DFT results

- MnInF3 [P2_13, No. 198]: LDA+U, by the generalised Bloch theorem spin-spiral energy gain over the lowest collinear state from the generalized Bloch theorem 1.3 meV per magnetic atom, pitch length of the magnetic spiral calculated with the generalized Bloch theorem 21 angstrom
- Ba2CrS4 [Pnma, No. 62]: r²SCAN+rVV10 density of states effective mass for electrons 0.81 m_0, Nc at 300 K 1.8e+19 cm^-3, energy of the next same-spin conduction band above the lowest conduction band 0.02 eV, opposite-spin CB edge relative to the overall CB minimum 0.68 eV, hole effective mass 1.4 m_0, hole density-of-states effective mass 1.3 m_0
- ordered Hf0.4Zr0.6 [C2/c, No. 15]: r2SCAN meta-GGA CIELAB lightness L* 83, CIELAB a* -2, b* 2, chroma C* 3
- MgO [P6_3mc, No. 186], on the lattice of ZnO: HSE03 calculated min. direct gap 5.046 eV [expt.: unstrained MgO (Fm-3m): band gap = 7.8 eV]
- LiTiIrSn [F-43m, No. 216], on the lattice of LiHfIrSn: HSE06 hybrid DFT calculated min. direct gap 2.089 eV, orientationally averaged effective hole mass (harmonic average) 0.692 m_0
- NaCaIrH6 [F-43m]: r²SCAN shifted to the HSE06 gap photon energy at which the direct absorption coefficient reaches 10 μm⁻¹ 5.83 eV, direct optical absorption coefficient α at λ = 589 nm 0.00 per μm, theoretical maximum power conversion efficiency of a 0.5 μm thick solar cell from direct absorption 0.0 %
- Ga2SiSe [I-42d, No. 122], missing gallium atom (v_{Ga}): r²SCAN with HSE06 band edges N_unpaired (q = +1) 0.00, N_unpaired (q = -1) 0.00, N_unpaired (q = -2) 1, N_unpaired (q = -3) 0.00
- rutile MnF2, (110) slab, outermost layer F, subsurface Mn2F2, from the bulk band edges: HSE06 hybrid DFT surface IP 7.69 eV
- ErCo3Si2 [Imma, No. 74]: r2SCAN meta-GGA first-neighbor distance r(Co–Si) 2.27 angstrom, first-neighbor distance r(Er–Co) 2.91 angstrom
- C24H24N2O2 [P-1, No. 2]: r²SCAN+rVV10 modulus of the nitrogen nuclear quadrupole coupling e²Qq/h 3.56 MHz, highest pure quadrupole resonance frequency of nitrogen 2.92 MHz
- ZnSc8Hf6N15 [C2/m, No. 12]: r2SCAN meta-GGA volumetric mass density 8.28 g/cm^3, signed distance to the hull of all other phases (positive above) 46 meV/atom, cohesive energy 6.78 eV per atom, D(EF) 0.19 per eV per atom
- Ti6N2O [P-31m, No. 162], (10-10) slab, 8.9 Å film: PBEsol+DMFT maximum PM-phase persistent d-shell moment 0.277 μB, instantaneous d-shell moment (maximum over sites) 1.601 μB, quasiparticle mass enhancement factor m*/mb 1.269
- Pb2Cu(OH)2Cl3 [I4_1/acd, No. 142]: r²SCAN+rVV10 Pb-site Vzz -28.0 ×10²¹ V/m², Pb quadrupolar asymmetry parameter ηQ 0.07, Cu-site Vzz -2.01 ×10²¹ V/m², Cu quadrupolar asymmetry parameter ηQ 0.39, modulus of the copper nuclear quadrupole coupling e²Qq/h 10.7 MHz, highest pure quadrupole resonance frequency of copper 5.47 MHz
- Cs2CoO3 [Cmce, No. 64]: r²SCAN+U and HSE06 low-frequency dielectric constant 9.2
- chalcopyrite CuAlS2 [I-42d], interstitial Al: r²SCAN with HSE06 band edges N_unpaired (q = +3) 0.00, N_unpaired (q = +2) 1, N_unpaired (q = +1) 0.00, N_unpaired (q = 0) 1, N_unpaired (q = -1) 0.00
- CuMn7(PO4)12 [P1]: HSE06 hybrid DFT calculated Eg^dir 0.27 eV
- YMoMnSi2 [I-4m2]: r2SCAN meta-GGA volumetric mass density 5.74 g/cm^3
- La2Rh [R-3m, No. 166]: AM05+SOC (remark: doubtful: it includes the strain energy of another functional's geometry) formation enthalpy -0.46 eV per atom
- Pbam Bi2Al4O9(100) on Fd-3m Si(100), fit 4: r²SCAN+rVV10 with HSE06 band edges valence band offset of Bi2Al4O9 with respect to Si -1.82 eV, conduction band offset of Bi2Al4O9 with respect to Si 0.927 eV
- Ba2Mg3Pt2 [C2/m, No. 12]: r2SCAN meta-GGA formation enthalpy -0.63 eV per atom
- KZn4P3 [R-3m], interstitial P: DD-RSH-CAM (remark: further charges may be stable) (0/−) CTL above the VBM 0.01 eV, (0/−) CTL below the CBM 1.40 eV
- Ba2BeP2 [Ibam]: r²SCAN+rVV10 single-crystal elastic constant C44 13.9 GPa, single-crystal elastic constant C55 22.3 GPa, single-crystal elastic constant C66 17.8 GPa
- YFe3(BO3)4 [P3121]: r²SCAN+U rate of change of the band gap with pressure 13.3 meV/GPa, calculated ∂Eg/∂(ln V) -2.11 eV, calculated volume deformation potential of the minimum direct band gap -2.11 eV, log-log slope of magnetic moment versus volume 0.03, hydrostatic bulk modulus 158 GPa
- Y5Ru4Rh [P4/mmm, No. 123]: r2SCAN meta-GGA unscreened Drude plasma energy 5.94 eV, lowest of the three principal unscreened plasma energies 5.30 eV, position of the lowest plasmon resonance 11.56 eV, localized surface plasmon resonance quality factor −ε1/ε2 at 633 nm 0.17, αs (opaque sample) 40 %, T_vis of a 10 nm film 40 %
- CdHg2Te3 [I-4m2]: r2SCAN meta-GGA minimum optical phonon frequency ω_min at the Γ point (imaginary modes negative) 19.79 cm⁻¹
- Rb2WCl2F4 [C2/m, No. 12]: r²SCAN+U net spin moment 0.00 μ_B/atom
- YScO3 [Ibca], at 600 K: r2SCAN meta-GGA median mean free path (MFP) of heat-conducting phonons 25 nm, κ-weighted median phonon speed 3.7 km/s, κ-weighted median phonon relaxation time 5.8 ps
- KRaGdWO6 [F-43m, No. 216]: r2SCAN meta-GGA Curie temperature (Tc) 0.69 K, T_MFA 0.92 K, θCW 0.92 K, bandwidth of spin-wave excitations 0.11 meV, spin-wave stiffness 0.33 meV Å², exchange constant A 0.01 pJ/m
- ilmenite LiNbO3, +4.5% shear strain between [1-100] and [11-20]: r2SCAN meta-GGA calculated band gap 4.26 eV [expt.: unstrained LiNbO3 (R3c): band gap = 4.0 eV (approximate value)]
- Y2RuZn [Fm-3m, No. 225]: r2SCAN meta-GGA real relative permittivity (n² − k²) at 633 nm 1.6, ε2 at 633 nm 14
- CeU3Np2S6 [C2/m, No. 12]: r2SCAN meta-GGA formation enthalpy -1.96 eV per atom
- P4/mmm Sr2Nb5O9(001)/I4_1/amd HfSiO4(110): r²SCAN+rVV10 (remark: this method failed a lab check: work of separation) ideal work of separation (W_sep) 0.78 J m-2